Computed values

Compound; Symmetry; System; Theory; Result; lab value
MgNbPd6; P4/mmm; -; r²SCAN; DOS(EF) 0.36 per eV per atom; -
(3 0 -1) Se4SnY2 surface; C2/m; outermost layer 2 Se, subsurface Y, from the bulk band edges; HSE06; E_vac − E_CBM 3.6 eV; -
O2SrZn; Pnma; -; PBE0; mean atomic volume 14 Å³ per atom; volume = 13.90 Å³/atom (diffraction)
AgLuO8W2; C2/m; -; r²SCAN; ΔHf -2.4 eV atom⁻¹; -